Compound & Space group & System & Theory & Remark & Result & lab value \\
\hline
Ba3CuSb2O9 & C2/m & - & DFT (r2SCAN) & elastically unstable & stiffness matrix element C$_{44}$ 3.5 GPa; stiffness matrix element C$_{55}$ 73.8 GPa; stiffness matrix element C$_{66}$ 54.5 GPa; stiffness matrix element C$_{15}$ 7.0 GPa; stiffness matrix element C$_{25}$ 16.1 GPa; stiffness matrix element C$_{35}$ 13.8 GPa & - \\
Bi2Ti4O11 & C2/c & - & DFT (r2SCAN) & - & atomic volume 12.3 Å3/atom & volume 12.20 Å³/atom (diffraction) \\
BaCo(PO$_4$)$_2$ & R-3 & - & r2SCAN+U & - & asymptotic Curie temperature -23 K & - \\
X1-holmium monosilicate & - & - & DFT (r2SCAN) & - & Ho a-axis RMS displacement at 298 K 0.066 Å; square root of the b-axis mean-square displacement of Ho at 298 K 0.064 Å; u$_{rms}$ of Ho along c at 298 K 0.064 Å; Si a-axis RMS displacement at 298 K 0.060 Å; square root of the b-axis mean-square displacement of Si at 298 K 0.060 Å; u$_{rms}$ of Si along c at 298 K 0.062 Å & - \\
Sc$_4$FeSe & Pnma & - & DFT (r2SCAN) & - & V$_{zz}$(Fe) -2.89 ×10²¹ V/m²; η of the EFG at Fe 0.92; V$_{zz}$(Se) -1.58 ×10²¹ V/m²; η of the EFG at Se 0.91 & - \\
Sr$_2$CaRuO$_6$ & Fm-3m & - & r2SCAN+D3(BJ) & not the ground state & density of states within about 0.4 eV of the Fermi energy 0.305 states/eV per atom; spin polarization ratio near the Fermi energy 95.71 %; largest local magnetic moment (spin contribution) 1.211 Bohr magnetons & - \\
vanadium pentafluoride & R3c & - & r2SCAN+rVV10 & - & formation enthalpy -2.92 eV atom⁻¹ & VF5 (orthorhombic, Pnma): formation enthalpy -1481 kJ/mol \\
Zn$_2$AuGaO$_4$ & I-42m & - & DFT (r2SCAN) & - & magnetic moment per atom 0.00 μB/atom & - \\
MnCoGe$_2$ & P2$_1$ & - & DFT (r2SCAN) & - & formation enthalpy -0.01 eV atom⁻¹ & - \\
Sr5Zn4Ga & P4/mmm & - & DFT (r2SCAN) & - & mean net atomic charge of Sr from Bader analysis 1.24 e; mean net atomic charge of Zn from Bader analysis -1.21 e; mean net atomic charge of Ga from Bader analysis -1.36 e & - \\
terbium iron garnet & Ia-3d & - & hybrid DFT (HSE06) & - & cell length a 12.396 Å & a = 12.436 Å (garnet, 298 K) \\
LaNdAl$_2$O$_6$ & R32 & - & hybrid DFT (HSE06) & - & density ρ 6.72 g/cc; decomposition energy (negative if stable) 2 meV per atom & - \\
PaCm$_4$O$_{10}$ & I4/mmm & - & DFT (r2SCAN) & - & total spin magnetic moment with spin-orbit coupling 24.29 μB per formula unit & - \\
Sr$_2$GeSe$_4$(100)/SiC(110) (F-43m) interface & - & - & r2SCAN+rVV10 & - & work of separation 0.779 J/m2; minimum distance across the interface d$_{min}$ 2.33 Å; interface dipole -1.66 eV & - \\
zinc tungstate & P2/c & - & DFT (r2SCAN) & - & Fröhlich effective mass for holes 2.0 m₀; electron Fröhlich mass 1.5 m₀ & - \\
Hf$_2$AuC & R-3m & - & DFT (r2SCAN) & - & V$_{zz}$(Hf) 7.98 ×10²¹ V/m²; η of the EFG at Hf 0.00; unsigned quadrupole coupling constant (QCC) of Hf 650 MHz; frequency of the uppermost Hf NQR line 139 MHz; η of the EFG at C 0.00 & - \\
La$_2$YSc & Cm & - & DFT-PBEsol & - & density of states within about 0.4 eV of the Fermi energy 1.477 states/eV per atom & - \\
Ga$_4$GeS$_4$ & Pa-3 & temperature: 500 & r2SCAN+rVV10 & - & c-axis phonon thermal conductivity κ$_{ph}$ at T = 500 K (Boltzmann transport equation, r²SCAN meta-GGA) 5.01 W/(m·K) & - \\
Ba2Si3O8 & P21 & electrons & HSE06+SOC & - & thermoelectric power at 300 K and a carrier density of 1e+18 cm⁻³ -394 uV/K; thermoelectric power at 300 K and a carrier density of 1e+19 cm⁻³ -204 uV/K; thermoelectric power at 300 K and a carrier density of 1e+20 cm⁻³ -68 uV/K & - \\
Au4In & Imma & - & DFT (r2SCAN) & - & absorptive part ε$_2$ of the interband dielectric function averaged from 800 to 2500 nm 40 & - \\
PdSO4 & C2/c & (11-1) surface, ending in O over SO & DFT (r2SCAN) & - & specific surface energy 0.56 J/m2 & - \\
Ti$_3$TaN$_4$ & Pm-3m & N 1s XPS peak, reference: TiN, in space group 225 & DFT (r2SCAN) & - & BE relative to E$_F$ 397.57 eV; XPS binding energy shift 0.40 eV; initial-state shift 0.39 eV; core-level shift due to final-state effects 0.00 eV & - \\
Ho2Rh3Si5 & Ibam & (010) surface & DFT (r2SCAN) & - & vacuum work function 4.09 eV & - \\
Rb$_2$NiPt$_2$S$_4$ & Fmmm & - & r2SCAN+rVV10 & - & electron mass parallel to the c-axis 0.80 m₀; electron effective mass m$_e$* along the b direction 2.1 m₀; effective mass of electrons along the crystallographic a axis 3.0 m₀ & - \\
LaAgAu$_2$Al$_2$ & P-3m1 & - & DFT (r2SCAN) & - & spectral width of the indefinite-permittivity range 0.00 eV; absorptive part ε$_2$ of the interband dielectric function averaged from 800 to 2500 nm 31 & - \\
zinc sulfide & - & Sn hopping between interstitial positions, zinc-blende, doubly positive & CCSD(T) embedded in RPA+ & In r2SCAN a form with the displaced host atom further from the guest, or the host further rearranged, lies up to 0.2 eV below the lowest compact form; this method missed its lab check & migration energy E$_m$ for 3D transport 0.43 eV & - \\
HfTa$_2$Nb$_5$N$_8$ & P1 & neutral N vacancy ($\mathrm{V_{N}}$) (site 7 of 8), pure-element reservoirs, 32-atom supercell & SCAN+rVV10 & doubtful: it includes the strain energy of another functional's geometry & formation energy 3.49 eV & - \\
Sr2Cu3Zn & Fmmm & - & DFT (r2SCAN) & - & stiffness matrix element C$_{44}$ 20.3 GPa; stiffness matrix element C$_{55}$ 20.4 GPa; stiffness matrix element C$_{66}$ 21.1 GPa & - \\
ZrPtGa & P6$_3$/mmc & - & r2SCAN+rVV10 & - & density of states within about 0.2 eV of the Fermi energy 0.549 states/eV per atom & - \\
BaEu$_4$Y & P4/mmm & - & DFT-PBEsol & - & min. optical phonon freq. at Γ (imag. as negative) 33.83 cm-1 & - \\
Zn$_2$SSe & Cm & [100] axis strained uniaxially by +0.5% & Stillinger-Weber (force field) & - & strain energy per atom 0.136 meV per atom; uniaxial stress (+ tensile, − compressive) 0.419 GPa & - \\
K$_2$LiRuH$_6$ & P-3m1 & (11-20) surface plane & DFT (r2SCAN) & - & specific surface energy 0.35 J/m2 & - \\